With r2SCAN, we obtain for B₂BeIr₅Mg₂ [P4/mbm, tetragonal] a formation energy of -0.56 eV/atom. With r2SCAN+rVV10, we obtain for Bi₅Se₈ [F4̄3m, cubic] a plasma frequency of 0.91 eV, a rms Fermi velocity of 1.20 ×10⁵ m/s and a resistivity times mean free path of 74.1 ×10⁻¹⁶ Ω m². Calculations on quadruple perovskite Bi₂Cl₁₂Cs₄Mn with r2SCAN+U+rVV10 yield an electrons per atom (filled shells, Cs 5p) of 6.0, a band centre from the valence band top (filled shells, Cs 5p) of -6.95 eV, an electrons per atom (filled shells, Bi 6s) of 1.9, a band centre from the valence band top (filled shells, Bi 6s) of -9.31 eV, an electrons per atom (filled shells, Bi 6p) of 1.9 and an electrons per atom (filled shells, Mn 3d) of 5.2. Calculations on CoMnFeS4 [P4122] with r2SCAN yield a field gradient Vzz (Co) of -1.47 ×10²¹ V/m², a field gradient's asymmetry (Co) of 0.62, a quadrupole coupling size (Co) of 14.9 MHz, a highest NQR line (Co) of 3.06 MHz, a field gradient Vzz (Mn) of 0.55 ×10²¹ V/m² and a field gradient's asymmetry (Mn) of 0.70. With r2SCAN, we obtain for SrNi4Sn2 [I4/mcm] a volume of 16.9 Å³/atom. Calculations on ordered WNbTe₂.₅Se₁.₅ [Pm, monoclinic] with optB88-vdW yield a volume of 25.8 Å³/atom. With r2SCAN, we obtain for O₇Rb₂U₂ [P2₁/c, monoclinic] a field gradient Vzz (Rb) of -3.73 ×10²¹ V/m², a field gradient's asymmetry (Rb) of 0.55, a quadrupole coupling size (Rb) of 12.0 MHz, a highest NQR line (Rb) of 6.31 MHz, a field gradient Vzz (U) of -63.2 ×10²¹ V/m² and a field gradient's asymmetry (U) of 0.66. Calculations on ordered Mg₀.₅Hg₀.₂₅Zn₀.₂₅S [Cm, monoclinic] with PBEsol yield an onset of strong absorption (10 per μm) of 2.657 eV, a reflectance at 589 nm of 21.75 %, a refractive index at 589 nm of 2.716, an extinction coefficient at 589 nm of 0.275, a refractive index at 193 nm of 2.165 and an extinction coefficient at 193 nm of 1.642. Calculations on CuInS₄Si [I4̄, tetragonal] (+1% biaxial strain in the (001) plane, other dimensions held) with vdW-DF-cx yield an energy relative to the unstrained cell of 1.246 meV/atom and a mean in-plane stress, positive in tension of 0.910 GPa. With MVS, we obtain for NaAg4Cl5 [I4/mmm] (+0.75% uniaxial strain along [001]) a calculated band gap of 2.05 eV. With r2SCAN+rVV10, we obtain for amorphous Zr66Al22Ti12 oxide (remark: a learned potential made the glass) a density of 4.92 g/cm³. Measurements on SrIrO3 (Pnma) find a band gap of 0 eV (a metal, no gap). With HSE06, we obtain for SrIrO3 [C2/c] a calculated band gap with spin-orbit coupling of 0.00 eV. Calculations on Cl₆MnRb₃ [P2₁/c, monoclinic] with r2SCAN+U+rVV10 yield a magnetisation of 0.15 T. Calculations on rock salt MgTe with r2SCAN+rVV10 yield a distance to the next valence band of 0.00 eV. With r2SCAN, we obtain for Cu₂PSe₃ [Imm2, orthorhombic] an electrons per atom (filled shells, Cu 3d) of 9.8, a band centre from the Fermi level (filled shells, Cu 3d) of -1.98 eV, an electrons per atom (filled shells, P 3p) of 3.0, an electrons per atom (filled shells, Se 4p) of 4.5 and a band centre from the Fermi level (filled shells, Se 4p) of -3.93 eV. With optB88-vdW, we obtain for Ba2PdGeSi2 [Pmm2] a formation energy of -0.63 eV/atom.